First-principles data

compound & space group & case & method & remark & result & experiment \\
\hline
Co$_2$BaGe$_2$ & I4/mmm, #139 & - & r2SCAN & - & formation energy from the elements -0.33 eV/atom & - \\
Se2S & P1 & - & r2SCAN+rVV10 & - & excess energy of the non-polar reference phase over the polar crystal 355 meV/atom & - \\
C$_8$H$_{12}$N$_2$O$_2$ & P2$_1$/c, #14 & - & r2SCAN+rVV10 & - & C–H nearest-neighbor distance 1.09 Å; O–N nearest-neighbor distance 1.29 Å; C–N nearest-neighbor distance 1.37 Å & - \\
SnIn$_3$Ag$_{12}$ & P4/mmm, #123 & - & r2SCAN+D3(BJ) & - & calculated electronic band gap 0.00 eV & - \\
Al$_7$Mg$_5$O$_{16}$ & P2/m, #10 & - & r2SCAN & may be too low, without LO-TO splitting & phonon cutoff frequency 758 cm-1 & - \\
Pd2Ga on AlGaSb2(110) & - & - & r2SCAN with HSE06 band edges & this method failed its lab check & E$_c$ − E$_F$ at the interface 0.46 eV; E$_F$ − E$_v$ at the interface 0.38 eV & - \\
α-CdP$_2$(100) deposited on zinc-blende AlSb(110) & - & - & r2SCAN+rVV10 with HSE06 band edges & - & valence band discontinuity ΔE$_v$ (positive if higher in the film) -0.334 eV; conduction band discontinuity ΔE$_c$ (positive if higher in the film) 0.229 eV & - \\
CsNa$_2$Be$_6$B$_5$O$_{15}$ & C2, #5 & hole transport & r2SCAN + spin-orbit coupling & The holes are so heavy that they may hop rather than move in bands, which the calculation assumes & 600 K Seebeck coefficient when doped to 1e+18 carriers per cubic centimeter 804 uV/K; 600 K Seebeck coefficient when doped to 1e+19 carriers per cubic centimeter 606 uV/K; 600 K Seebeck coefficient when doped to 1e+20 carriers per cubic centimeter 408 uV/K; 600 K Seebeck coefficient when doped to 1e+21 carriers per cubic centimeter 209 uV/K & - \\
Cd5Se4S & I-4 & - & HSE06 & - & calculated minimum direct band gap 1.63 eV & - \\
AgLaCaTe$_3$ & P2$_1$/m, #11 & $\mathrm{V_{Ag}}$ & HSE06 & - & (1-/0) charge transition level above the VBM 0.03 eV; (1-/0) charge transition level below the CBM 1.22 eV & - \\
GaSm$_4$SbS$_9$ & Aea2, #41 & - & HSE06 & 4f levels left out & calculated electronic band gap 3.08 eV & band gap = 2.23 eV (orthorhombic) \\
PtFe$_4$Hf & F$\bar{4}$3m, #216 & - & r2SCAN & - & ρ 12.1 g cm⁻³ & - \\
GaAs & P4$_2$/mnm, #136 & - & SCAN0 & - & calculated minimum direct band gap 2.137 eV & GaAs (F-43m): band gap = 1.43 eV (bulk) \\
Ba2CdS2F2 & P-4m2 & - & r2SCAN & - & distance to the convex hull 17 meV/atom; cohesive energy 4.54 eV/atom; ρ 4.98 g cm⁻³ & - \\
GaSr$_2$GeN & P2$_1$/m, #11 & - & HSE06 + spin-orbit coupling & - & zero-doping Seebeck coefficient at 600 K in the third most conductive principal direction -134 uV/K; zero-doping Seebeck coefficient at 900 K in the third most conductive principal direction -179 uV/K & - \\
tetradymite-type Sb2Te2Se & R-3m & - & r2SCAN+rVV10 & without LO-TO splitting & ω$_{max}$(Γ) 184 cm-1 & highest zone-centre phonon = 168 cm⁻¹ (rhombohedral tetradymite-type, 300 K, polarised micro-Raman) \\